First-principles data

crystal & space group & system & functional & remark & result & observed \\
\hline
NbV2W2 & R-3m, No. 166 & - & DFT-r2SCAN & - & colour CIELAB (L*) 81; colour CIELAB (a*) 0.00; colour CIELAB (b*) 3; colour CIELAB (C*) 3 & - \\
CsErSnI6 & P312, No. 149 & - & r2SCAN+rVV10 & - & electrons per atom (filled shells, I 5p) 5.4; band centre from the valence band top (filled shells, I 5p) -1.79 eV & - \\
Sc3Sb2Se & Immm, No. 71 & - & optB88-vdW & - & volume 23.9 Å³/atom & - \\
FrK2CoO2 & I4/mmm, No. 139 & - & DFT-r2SCAN & - & sizes of spin moments (with spin-orbit coupling, Co) 1.68 μB; sizes of spin moments (with spin-orbit coupling, O) 0.16 μB & - \\
PrPtSb & P63mc, No. 186 & - & DFT-r2SCAN & - & plasma energy (a) 2.6 eV; plasma energy (c) 1.7 eV & - \\
dolomite CaMg(CO3)2 & R-3 & holes & r2SCAN+SOC & The holes are so heavy that they may hop rather than move in bands, which the calculation assumes & Seebeck coefficient at 600 K (doping 1e+18 per cm³) 882 μV/K; Seebeck coefficient at 600 K (doping 1e+19 per cm³) 683 μV/K; Seebeck coefficient at 600 K (doping 1e+20 per cm³) 485 μV/K; Seebeck coefficient at 600 K (doping 1e+21 per cm³) 285 μV/K & - \\
Tl2Pt2O7 pyrochlore & - & at 300 K & DFT-r2SCAN & - & cubic forces at classical thermal displacements percent of harmonic 12; four phonon percent of heat carrying phonons scattering 7; tunnelling percent of conductivity 3 & - \\
Pnma Co2Si(101) on R-3m RbLaS2(10-14), fit 2 & - & - & r2SCAN+rVV10 & this method failed a lab check: work of separation & work of separation 1.27 J/m² & - \\
TiRhPt & P63/mmc, No. 194 & - & PET-MAD-S 1.6 (machine-learned potential) & - & lowest optical phonon at the zone centre (negative if imaginary) 72.65 cm⁻¹ & - \\
Cr (100)/Dy2O3 (110) & - & - & r2SCAN+rVV10 & this method failed a lab check: work of separation & work of separation 1.51 J/m² & - \\
Cmm2 V2MoO8(010) on Pm-3m PbTiO3(110) & - & - & r2SCAN+rVV10 & - & shortest distance across 1.77 Å & - \\
non-crystalline Ge11As36Se53 (at.%) & - & - & r2SCAN with HSE06's shift & a learned potential made the glass; this method failed a lab check: Tauc gap, between like materials & theoretical Tauc gap 1.488 eV & - \\
ZrSeS2 & P21/m, No. 11 & - & DFT-HSE06 & - & theoretical least direct gap 1.25 eV; theoretical band gap with spin-orbit coupling 1.14 eV & - \\
CaLa2HfO6 & P21/c & - & DFT-r2SCAN & - & theoretical band gap 4.97 eV & - \\
TaGe & Immm, No. 71 & - & DFT-r2SCAN & - & plasma frequency 2.63 eV; rms Fermi velocity 4.56 ×10⁵ m/s; resistivity times mean free path 36.0 ×10⁻¹⁶ Ω m²; lowest plasma frequency 2.41 eV; highest plasma frequency 2.90 eV; resistivity times mean free path along best axis 30.9 ×10⁻¹⁶ Ω m² & - \\
Zr5Cu4Al & P4/mmm, No. 123 & - & DFT-r2SCAN & - & mean Bader charge (Zr) 1.16 e; mean Bader charge (Cu) -1.22 e; mean Bader charge (Al) -0.92 e & - \\
YF3 (101) contacted by Pt2Si (101) & - & - & r2SCAN+rVV10 with HSE06 band edges & this method failed a lab check: a barrier's change between two metals on one substrate & electron barrier 3.95 eV; hole barrier 6.36 eV & - \\
KPd2O3 & R-3m, No. 166 & at 600 K & DFT-r2SCAN & - & cubic forces at classical thermal displacements percent of harmonic 22; four phonon percent of heat carrying phonons scattering 17; tunnelling percent of conductivity 8 & - \\
C13H10Cl2O3 & P-1 & - & r2SCAN+rVV10 & - & distance to the next valence band 0.01 eV & - \\
W(110) on Mo2N(100) (anti-anatase structure) & - & - & r2SCAN+rVV10 & - & work of separation 4.57 J/m²; work of adhesion (at most twice the metal's surface energy) 4.57 J/m²; contact angle 80.2 degrees; spacing 2.27 Å & - \\
nickel diselenide (NiSe2) & P-3m1, No. 164 & -2.4% biaxial strain in the (0001) plane & r2SCAN+D3(BJ) & - & lowest optical phonon at the zone centre (negative if imaginary) 144.7 cm⁻¹ & - \\
CsLiZnS2 & I-4m2, No. 119 & - & DFT-HSE06 & - & theoretical least direct gap 3.75 eV; theoretical band gap with spin-orbit coupling 3.72 eV & - \\
Cu2Ag2Zn3 & C2/m, No. 12 & - & DFT-r2SCAN & - & electrons per atom (filled shells, Cu 3d) 9.8; band centre from the Fermi level (filled shells, Cu 3d) -3.11 eV; electrons per atom (filled shells, Ag 4d) 9.8; band centre from the Fermi level (filled shells, Ag 4d) -5.54 eV; electrons per atom (filled shells, Zn 3d) 10; band centre from the Fermi level (filled shells, Zn 3d) -7.83 eV & - \\
ScInTe3 & Cmc21 & Mg on In's site, in the growth that favours it most & r2SCAN+rVV10 with HSE06 band edges & - & formation energy with Fermi level in mid gap 0.30 eV & - \\
LaY3 & Cmmm, No. 65 & - & DFT-r2SCAN & - & shear modulus 21.1 GPa; Young's modulus 50.8 GPa; Poisson ratio 0.21; density 4.89 g/cm³; hydrostatic bulk modulus 28.7 GPa; universal anisotropy index 1.8 & - \\
chalcopyrite silver thiogallate & - & - & DFT-PBEsol & - & volume 21.0 Å³/atom & volume 21.30 Å³/atom (diffraction) \\
Cd2WNbN4 & P-6m2, No. 187 & at 2.5 GPa & PET-OMat-S (machine-learned potential) & - & volume 11.7 Å³/atom & - \\
Zr4TiSiSb2 & I4/mcm, No. 140 & - & DFT-r2SCAN & - & mean Bader charge (Zr) 1.07 e; mean Bader charge (Ti) 0.88 e; mean Bader charge (Si) -1.67 e; mean Bader charge (Sb) -1.75 e & - \\
double perovskite NaLa2TaO6 & - & - & DFT-r2SCAN & - & highest phonon frequency 740 cm-1; mean phonon frequency 303 cm-1; Debye temperature of the mean phonon frequency 582 K; widest phonon gap 78 cm-1; zero point energy 56.4 meV/atom; isochoric specific heat at 298 K 0.351 J/(g K) & - \\
Ag2BiSbTe4 & I-4m2, No. 119 & - & r2SCAN+rVV10 & - & energy of formation -0.10 eV/atom & - \\
Hf2GaN & R3m & neutral Ga-on-Hf antisite (site 1 of 2), 28-atom cell & r2SCAN+SOC & - & density of states within about 0.4 eV of the Fermi level 0.326 states/eV per atom & - \\
Co5Pd2 & Immm, No. 71 & spins ferromagnetic & DFT-PBEsol & - & lattice constant a 2.575 Å; lattice constant b 3.475 Å; lattice constant c 18.35 Å; density 10.26 g/cm³; mean distance to the nearest neighbour 2.438 Å & - \\